SrMnBi2 (I4/mmm, 16 atoms per cell, 295 K, neutron diffraction) | measured | volume of the unit cell 484.8 Å³